Simulation summary

Sc$_{4}$RuRh$_{3}$ (space group Pmmm) was studied in r2SCAN, where its energy above the hull (EAH) equals 0.0 meV/atom, its atomisation energy per atom equals 5.82 eV per atom, its DOS at the Fermi level equals 0.30 per eV per atom, its unrenormalized Sommerfeld coefficient γ$_{0}$ equals 5.60 mJ/(mol K²) and its density ρ equals 7.44 g/cm³.

Tm6Ni2Sn (space group Immm) was studied in r2SCAN (remark: 4f levels left out), where its energy above the hull (EAH) equals 29 meV/atom, its DOS at the Fermi level equals 0.73 per eV per atom, its unrenormalized Sommerfeld coefficient γ$_{0}$ equals 15.57 mJ/(mol K²), its density ρ equals 9.61 g/cm³ and its formation energy E$_{f}$ calculated with spin–orbit coupling (SOC) equals -0.463 eV per atom.

Sc$_{6}$Co$_{2}$NiPt$_{3}$ (space group I4mm) was studied in PBEsol+DMFT, where its γ equals 29.39 mJ/(mol K²).

Within PBEsol+DMFT, the (110) facet of Ta$_{5}$Mn$_{4}$Fe (space group P4/mmm) (4.3 Å film) is found to have a γ of 44.06 mJ/(mol K²).

A15 V3Ge (space group Pm-3n) was studied in PBEsol+DMFT, where its γ equals 24.052 mJ/(mol K²). As measured, V3Ge (Pm-3n) has a Sommerfeld coefficient of 32.32 mJ/(mol K²) (by relaxation calorimetry, on a polycrystal).

Within r2SCAN+rVV10, amorphous Sb25Se44S31 (remark: a learned potential made the glass) is found to have a vibrational entropy at 300 K of 4.92 k_B per atom and a zero-point energy (ZPE) of 28.0 meV/atom.

Within r2SCAN, YSc$_{5}$In$_{3}$ (space group P6$_{3}$/mcm) is found to have an energy above the hull (EAH) of 19 meV/atom, an atomisation energy per atom of 3.96 eV per atom, a DOS at the Fermi level of 0.89 per eV per atom, an unrenormalized Sommerfeld coefficient γ$_{0}$ of 18.90 mJ/(mol K²) and a density ρ of 5.07 g/cm³.

TlPbCu$_{2}$F$_{8}$ (space group I-4) was studied in r2SCAN, where its energy above the hull (EAH) equals 119 meV/atom, its atomisation energy per atom equals 3.60 eV per atom, its DOS at the Fermi level equals 0.24 per eV per atom, its unrenormalized Sommerfeld coefficient γ$_{0}$ equals 6.7 mJ/(mol K²), its density ρ equals 6.82 g/cm³ and its formation energy E$_{f}$ calculated with spin–orbit coupling (SOC) equals -1.911 eV per atom.

Cu$_{2}$AuSi (space group Pnma) was studied in r2SCAN, where its energy above the hull (EAH) equals 57 meV/atom, its atomisation energy per atom equals 3.97 eV per atom, its DOS at the Fermi level equals 0.35 per eV per atom, its unrenormalized Sommerfeld coefficient γ$_{0}$ equals 3.32 mJ/(mol K²), its density ρ equals 10.4 g/cm³ and its formation energy E$_{f}$ calculated with spin–orbit coupling (SOC) equals -0.007 eV per atom.

Within r2SCAN, CaLaPd$_{2}$ (space group Fm-3m) is found to have an energy above the hull (EAH) of 47 meV/atom, an atomisation energy per atom of 4.29 eV per atom, a DOS at the Fermi level of 0.56 per eV per atom, an unrenormalized Sommerfeld coefficient γ$_{0}$ of 5.28 mJ/(mol K²) and a density ρ of 7.00 g/cm³.

Within PBEsol+DMFT, MoCu$_{3}$Se$_{4}$ (space group P-43m) is found to have a γ of 27.176 mJ/(mol K²).

CoTe (space group I4/m) was studied in PBEsol+DMFT, where its γ equals 6.062 mJ/(mol K²).

The (11-20) surface of Co3Cu (space group R-3m) (3.7 Å film) was studied in PBEsol+DMFT, where its γ equals 164.56 mJ/(mol K²).

CaIn (space group Pm-3m) was studied in r2SCAN, where its S$_{vib}$(50 K) equals 16.0 J/(mol K), its S$_{vib}$(100 K) equals 38.2 J/(mol K), its S$_{vib}$(200 K) equals 68.4 J/(mol K), its S$_{vib}$(298 K) equals 87.4 J/(mol K), its S$_{vib}$(600 K) equals 121.8 J/(mol K) and its S$_{vib}$(1000 K) equals 147.0 J/(mol K).

ScPd$_{7}$P$_{2}$ (space group I4/mmm) was studied in r2SCAN, where its energy above the hull (EAH) equals 30 meV/atom, its atomisation energy per atom equals 4.65 eV per atom, its DOS at the Fermi level equals 0.40 per eV per atom, its unrenormalized Sommerfeld coefficient γ$_{0}$ equals 9.3 mJ/(mol K²) and its density ρ equals 9.20 g/cm³.

K$_{2}$CrOF$_{5}$ (space group Cmcm) was studied in r2SCAN+U, where its S$_{vib}$(50 K) equals 34.2 J/(mol K), its S$_{vib}$(100 K) equals 92.7 J/(mol K), its S$_{vib}$(200 K) equals 187.2 J/(mol K), its S$_{vib}$(298 K) equals 257.4 J/(mol K), its S$_{vib}$(600 K) equals 398.7 J/(mol K) and its S$_{vib}$(1000 K) equals 509.4 J/(mol K).